## tetragonal I1 Pd1 Te1 (space group P4_2/mmc)
r²SCAN results
λe-ph: 0.59
relative contribution of the three lowest phonon branches to λ: 20 %
critical temperature for superconductivity: 1.1 K
Tc^aniso: 1.4 K
superconducting transition temperature from the McMillan formula: 1.2 K
Allen-Dynes superconducting critical temperature: 1.2 K

## tetragonal AlInP2(100) [zincblende (110)] grown on tetragonal Ga2AsP(112) [zincblende (110)], coincidence cell 4
r²SCAN+rVV10 results
remark: not checked against measurements
valence-band offset (AlInP2 minus Ga2AsP): -0.38 eV
conduction-band offset (AlInP2 minus Ga2AsP): 0.04 eV

## cubic Cu1 Sn2 (space group Fm-3m)
r²SCAN results
volume: 22.1 A^3/atom

## tetragonal Ca1 Cu4 Ni2 (space group I4/mmm)
r²SCAN results
N(EF): 0.51 per eV per atom

## tetragonal B1 P1 Si2 (space group I-42d), at 600 K
r²SCAN results
median phonon mean free path for heat conduction: 180 nm
median velocity of the phonons responsible for heat conduction: 5.2 km s⁻¹
median heat-carrier lifetime: 32 ps

## tetragonal Ga1 Ir2 La1 Ti1 (space group I-4m2)
r²SCAN results
average volume of lanthanum atoms by Bader partitioning: 20.6 Å^3
average volume of titanium atoms by Bader partitioning: 10.6 Å^3
average volume of iridium atoms by Bader partitioning: 25.4 Å^3
average volume of gallium atoms by Bader partitioning: 14.7 Å^3

## tetragonal Ba4 Mg5 Y1 (space group P4/mmm)
optPBE-vdW results
density of states within about 0.2 eV of the Fermi energy: 0.884 states/eV per atom

## monoclinic Pt8 Rh2 Sb1 (space group C2/m)
r²SCAN results
N(EF) including spin-orbit coupling: 1.12 per eV per atom

## monoclinic Cu4 O4 Zr1 (space group P2/c)
r²SCAN results
formation energy from the elements: -1.47 eV per atom

## delafossite copper aluminum oxide (space group R-3m), +1.6% uniaxial strain along [11-20]
AM05 results
volume: 10.1 A^3/atom
expt.: unstrained CuAlO2 (R-3m): volume 10.04 Å³/atom (diffraction)

## (001)-oriented monoclinic Mo1 N3 Y1 surface (space group C2/c), top layer N, then 2 N, from the bulk band edges
r²SCAN results
E_vac − E_VBM: 6.11 eV

## rhombohedral N1 P3 S4 Sc8 (space group R-3m)
r²SCAN results
Sc 3d orbital occupancy per atom: 1.8
occupied Sc 3d band center relative to the Fermi level: -3.40 eV
P 3p orbital occupancy per atom: 4.0
occupied P 3p band center relative to the Fermi level: -3.59 eV
N 2p orbital occupancy per atom: 4.3
occupied N 2p band center relative to the Fermi level: -4.00 eV

## monoclinic Ir3 Mn1 Ru1 (space group C2/m)
r²SCAN results
average volume of manganese atoms by Bader partitioning: 9.6 Å^3
average volume of ruthenium atoms by Bader partitioning: 13.1 Å^3
average volume of iridium atoms by Bader partitioning: 15.6 Å^3

## alpha-quartz silica, pair made of an Al-on-Si substitution and a N-on-O substitution
HSE06 results
remark: the host may rearrange around Al_Si–N_O(+2)
binding energy for EF at the VBM (energy released on pairing): 2.26 eV

## SrAu4Al4 (space group I4/m)
r²SCAN results
minimum Au–Al interatomic distance: 2.56 Å
minimum Sr–Au interatomic distance: 3.33 Å

## hexagonal Mn4 O7 Si1 (space group P6_3)
r²SCAN+U results
average vibrational frequency of the manganese atoms: 223 1/cm
average vibrational frequency of the silicon atoms: 577 1/cm
average vibrational frequency of the oxygen atoms: 447 1/cm

## Ca4Pd5As5 (space group Cmcm)
r²SCAN results
N(EF): 0.36 per eV per atom

## orthorhombic Bi1 Eu1 O9 W2 (space group Pnma)
PBE+D3 results
m_spin(Eu): 5.95 Bohr magnetons

## rhombohedral Rh2 Te3 (space group R-3c)
r²SCAN results
minimum Rh–Te interatomic distance: 2.63 Å

## rhombohedral Ce2 Cl2 Si1 (space group R-3m)
r²SCAN+rVV10 results
minimum Ce–Cl interatomic distance: 2.92 Å
minimum Ce–Si interatomic distance: 3.00 Å

## trigonal chromium(III) sulfide
r²SCAN results
E above hull: 0.0 meV/atom
cohesive energy per atom: 4.21 eV per atom
ρ: 3.85 g/cm3
expt.: density 3.87 g/cm³ (hexagonal); Cr2S3 (phase not stated): cohesive energy 4.05 eV per atom (heats of formation)

## HfO2 (space group Pca21), Br migration by the interstitial mechanism, polar orthorhombic, charge -1
HSE06 results
remark: In r2SCAN a form with the displaced host atom further from the guest, or the host further rearranged, lies up to 0.3 eV below the lowest compact form
migration barrier height along [0 0 1]: 1.06 eV

## hexagonal In2 Pt3 (space group P6_3/mmc), +5.4% shear strain between [0001] and [11-20]
PBEsol results
density of states within about 0.4 eV of the Fermi energy: 0.221 states/eV per atom
E(ε) − E(0): 7.470 meV/atom
shearing stress: 2.366 GPa

## orthorhombic Al1 Hf3 Zr2 (space group Cmmm)
r²SCAN results
remark: metallic, and in good metals electrons carry most of the heat
bulk-to-shear modulus ratio: 2.17
longitudinal elastic wave velocity (vl): 4.17 km s⁻¹
transverse sound velocity: 2.23 km s⁻¹
mean sound velocity vm: 2.49 km s⁻¹
Debye temperature: 267 K
minimum lattice thermal conductivity κ_min: 0.62 W/(m·K)